With r2SCAN+rVV10, we obtain for C3H6AuIN2S (space group P2_1/c) a ∂Eg/∂p of -331 meV/GPa, a calculated volumetric deformation potential of the energy gap of 4.76 eV, a calculated hydrostatic deformation potential of the lowest direct gap (dE/d ln V) of 4.17 eV and a K of 14.4 GPa.
Calculations on magnesium manganite (space group I4_1/a) with r2SCAN+U yield a ∂Eg/∂p of 1.2 meV/GPa, a calculated volumetric deformation potential of the energy gap of -0.20 eV, a calculated hydrostatic deformation potential of the lowest direct gap (dE/d ln V) of 0.03 eV, a logarithmic volume derivative of the magnetic moment of 0.20 and a K of 161 GPa. When MgMn2O4 (tetragonal spinel, I41/amd) is measured, the bulk modulus is 156 GPa (high-pressure synchrotron powder XRD).
Calculations on manganese sesquioxide (space group R-3) with r2SCAN+U yield a ∂Eg/∂p of -3.3 meV/GPa, a calculated volumetric deformation potential of the energy gap of 0.57 eV, a calculated hydrostatic deformation potential of the lowest direct gap (dE/d ln V) of 0.59 eV, a logarithmic volume derivative of the magnetic moment of 0.33 and a K of 175 GPa. In the lab, Mn2O3 (Ia-3) shows a bulk modulus of 169.1 GPa (powder, synchrotron X-ray diffraction in a diamond anvil cell).
Calculations on InFeAg2O4 (space group P-3m1) with r2SCAN+U yield a ∂Eg/∂p of 8.7 meV/GPa, a calculated volumetric deformation potential of the energy gap of -1.14 eV, a calculated hydrostatic deformation potential of the lowest direct gap (dE/d ln V) of -1.22 eV, a logarithmic volume derivative of the magnetic moment of 0.07 and a K of 131 GPa.
Calculations on AuCaBaSb (space group F-43m) with r2SCAN+rVV10 yield a ∂Eg/∂p of -25.4 meV/GPa, a calculated volumetric deformation potential of the energy gap of 1.08 eV, a calculated hydrostatic deformation potential of the lowest direct gap (dE/d ln V) of 1.32 eV and a K of 42.5 GPa.
With DFT-r2SCAN, we obtain for AgAsSeO6 (space group P312) a ∂Eg/∂p of -56.6 meV/GPa, a calculated volumetric deformation potential of the energy gap of 4.52 eV, a calculated hydrostatic deformation potential of the lowest direct gap (dE/d ln V) of 3.55 eV and a K of 79.8 GPa.
With r2SCAN+rVV10, we obtain for Sr2Se3 (space group C2/c) a ∂Eg/∂p of -17.6 meV/GPa, a calculated volumetric deformation potential of the energy gap of 0.73 eV, a calculated hydrostatic deformation potential of the lowest direct gap (dE/d ln V) of 0.21 eV and a K of 41.6 GPa.
Calculations on strontium manganite (space group Pm-3m) with r2SCAN+U yield a ∂Eg/∂p of 24.7 meV/GPa, a calculated volumetric deformation potential of the energy gap of -4.67 eV, a calculated hydrostatic deformation potential of the lowest direct gap (dE/d ln V) of -4.67 eV, a logarithmic volume derivative of the magnetic moment of 0.44 and a K of 189 GPa. Measurements on SrMnO3 (4-layer polytype, P63/mmc) find a bulk modulus of 115.6 GPa (powder, synchrotron XRD in diamond anvil cell).
Calculations on Ag5AsO4F2 (space group Amm2) with DFT-r2SCAN yield a ∂Eg/∂p of -4.0 meV/GPa, a calculated volumetric deformation potential of the energy gap of 0.25 eV, a calculated hydrostatic deformation potential of the lowest direct gap (dE/d ln V) of 1.06 eV and a K of 62.3 GPa.
With DFT-r2SCAN, we obtain for LaYO4 (space group Cm) a ∂Eg/∂p of 19.8 meV/GPa, a calculated volumetric deformation potential of the energy gap of -2.78 eV, a calculated hydrostatic deformation potential of the lowest direct gap (dE/d ln V) of -3.12 eV and a K of 140 GPa.
With r2SCAN+rVV10, we obtain for Nb3SeIBr3Cl3 (space group P3m1) a ∂Eg/∂p of -2.3 meV/GPa, a calculated volumetric deformation potential of the energy gap of 0.05 eV, a calculated hydrostatic deformation potential of the lowest direct gap (dE/d ln V) of 0.05 eV and a K of 23.8 GPa.
Calculations on RhNiSe6 (space group P-1) with DFT-r2SCAN yield a ∂Eg/∂p of -111 meV/GPa, a calculated volumetric deformation potential of the energy gap of 2.53 eV, a logarithmic volume derivative of the magnetic moment of 0.91 and a K of 22.7 GPa.
With DFT-r2SCAN, we obtain for Cu7BiO12 (space group Im-3) a ∂Eg/∂p of 2.0 meV/GPa, a calculated volumetric deformation potential of the energy gap of -0.41 eV, a calculated hydrostatic deformation potential of the lowest direct gap (dE/d ln V) of -0.50 eV, a logarithmic volume derivative of the magnetic moment of 0.21 and a K of 205 GPa.
With DFT-r2SCAN, we obtain for YPSe (space group Pnma) a ∂Eg/∂p of -27.9 meV/GPa, a calculated volumetric deformation potential of the energy gap of 2.09 eV, a calculated hydrostatic deformation potential of the lowest direct gap (dE/d ln V) of 1.29 eV and a K of 75.1 GPa.
Calculations on Ba2PdP2O8 (space group C2/m) with DFT-r2SCAN yield a ∂Eg/∂p of 19.5 meV/GPa, a calculated volumetric deformation potential of the energy gap of -1.27 eV, a calculated hydrostatic deformation potential of the lowest direct gap (dE/d ln V) of -1.27 eV and a K of 65.0 GPa.
Calculations on PdBaCl4 (space group Pbcn) with r2SCAN+rVV10 yield a ∂Eg/∂p of -48.1 meV/GPa, a calculated volumetric deformation potential of the energy gap of 1.40 eV, a calculated hydrostatic deformation potential of the lowest direct gap (dE/d ln V) of 1.40 eV and a K of 29.1 GPa.
Calculations on PdMgF6 (space group R-3) with DFT-r2SCAN yield a ∂Eg/∂p of 42.9 meV/GPa, a calculated volumetric deformation potential of the energy gap of -1.53 eV, a calculated hydrostatic deformation potential of the lowest direct gap (dE/d ln V) of -1.53 eV and a K of 35.7 GPa.
Calculations on ZnMnSe2 (space group R3m) with DFT-r2SCAN yield a ∂Eg/∂p of 48.7 meV/GPa, a calculated volumetric deformation potential of the energy gap of -2.82 eV, a calculated hydrostatic deformation potential of the lowest direct gap (dE/d ln V) of -2.94 eV, a logarithmic volume derivative of the magnetic moment of 0.17 and a K of 57.9 GPa. As measured, Zn0.5Mn0.5Se (alloy) has a bulk modulus of 55 GPa (ultrasonic).
With DFT-r2SCAN, we obtain for Ti3O3N2 (space group Cmc2_1) a ∂Eg/∂p of 2.8 meV/GPa, a calculated volumetric deformation potential of the energy gap of -0.54 eV and a K of 197 GPa.
With r2SCAN+U, we obtain for CoTi4(PO4)6 (space group R-3) a ∂Eg/∂p of 35.7 meV/GPa, a calculated volumetric deformation potential of the energy gap of -4.06 eV, a calculated hydrostatic deformation potential of the lowest direct gap (dE/d ln V) of -3.99 eV, a logarithmic volume derivative of the magnetic moment of -0.04 and a K of 114 GPa.
Calculations on thallium(I) perchlorate (space group Pnma) with DFT-r2SCAN yield a ∂Eg/∂p of 10.5 meV/GPa, a calculated volumetric deformation potential of the energy gap of -0.22 eV, a calculated hydrostatic deformation potential of the lowest direct gap (dE/d ln V) of -1.53 eV and a K of 20.8 GPa. As measured, TlClO4 (Pnma) has a bulk modulus of 18 GPa.
Calculations on SnBa2Te3 (space group P-3m1) with r2SCAN+rVV10 yield a ∂Eg/∂p of 5.0 meV/GPa, a calculated volumetric deformation potential of the energy gap of -0.18 eV, a calculated hydrostatic deformation potential of the lowest direct gap (dE/d ln V) of -0.14 eV and a K of 36.0 GPa.
Calculations on MgFe2SnO6 (space group R3) with r2SCAN+U yield a ∂Eg/∂p of 3.6 meV/GPa, a calculated volumetric deformation potential of the energy gap of -0.67 eV, a calculated hydrostatic deformation potential of the lowest direct gap (dE/d ln V) of -0.28 eV, a logarithmic volume derivative of the magnetic moment of 0.10 and a K of 187 GPa.
Calculations on VMgO3 (space group Pnma) with r2SCAN+U yield a ∂Eg/∂p of -7.9 meV/GPa, a calculated volumetric deformation potential of the energy gap of 1.54 eV, a logarithmic volume derivative of the magnetic moment of 0.53 and a K of 195 GPa.
With DFT-r2SCAN, we obtain for Ba2ZnV2O8 (space group P21/c) a ∂Eg/∂p of 9.7 meV/GPa, a calculated volumetric deformation potential of the energy gap of -0.64 eV, a calculated hydrostatic deformation potential of the lowest direct gap (dE/d ln V) of -0.69 eV and a K of 65.4 GPa.
Calculations on Pr2NiO4 (space group I4/mmm) with r2SCAN+U (remark: 4f levels left out; 4f moments left out) yield a ∂Eg/∂p of -35.1 meV/GPa, a calculated volumetric deformation potential of the energy gap of 5.86 eV, a calculated hydrostatic deformation potential of the lowest direct gap (dE/d ln V) of 4.64 eV, a logarithmic volume derivative of the magnetic moment of 0.11 and a K of 167 GPa.
Calculations on Pb5(AsO4)3Cl (space group P63/m) with DFT-r2SCAN yield a ∂Eg/∂p of -22.4 meV/GPa, a calculated volumetric deformation potential of the energy gap of 1.19 eV, a calculated hydrostatic deformation potential of the lowest direct gap (dE/d ln V) of 0.99 eV and a K of 53.1 GPa.
With r2SCAN+rVV10, we obtain for chlorine (space group Cmce) a ∂Eg/∂p of -40.7 meV/GPa, a calculated volumetric deformation potential of the energy gap of 0.48 eV, a calculated hydrostatic deformation potential of the lowest direct gap (dE/d ln V) of 0.48 eV and a K of 11.8 GPa. In experiments on Cl (Cmce), the bulk modulus is 14.2 GPa (solid).
Calculations on Ca3MgSi2O8 (space group P21/c) with DFT-r2SCAN yield a ∂Eg/∂p of 71.5 meV/GPa, a calculated volumetric deformation potential of the energy gap of -7.69 eV, a calculated hydrostatic deformation potential of the lowest direct gap (dE/d ln V) of -7.65 eV and a K of 108 GPa.
With r2SCAN+U, we obtain for V2Cr2OF6 (space group Fd-3m) a ∂Eg/∂p of 29.1 meV/GPa, a calculated volumetric deformation potential of the energy gap of -3.26 eV, a calculated hydrostatic deformation potential of the lowest direct gap (dE/d ln V) of -3.20 eV, a logarithmic volume derivative of the magnetic moment of 0.09 and a K of 112 GPa.
Calculations on C8H20Cl4N2Pb (space group P2_1/c) with r2SCAN+rVV10 yield a ∂Eg/∂p of -76.4 meV/GPa, a calculated volumetric deformation potential of the energy gap of 1.19 eV, a calculated hydrostatic deformation potential of the lowest direct gap (dE/d ln V) of 1.17 eV and a K of 15.6 GPa.
With r2SCAN+rVV10, we obtain for C4H12F2Ga2N2O8P2 (space group P-1) a ∂Eg/∂p of 119 meV/GPa, a calculated volumetric deformation potential of the energy gap of -5.32 eV, a calculated hydrostatic deformation potential of the lowest direct gap (dE/d ln V) of -5.32 eV and a K of 44.6 GPa.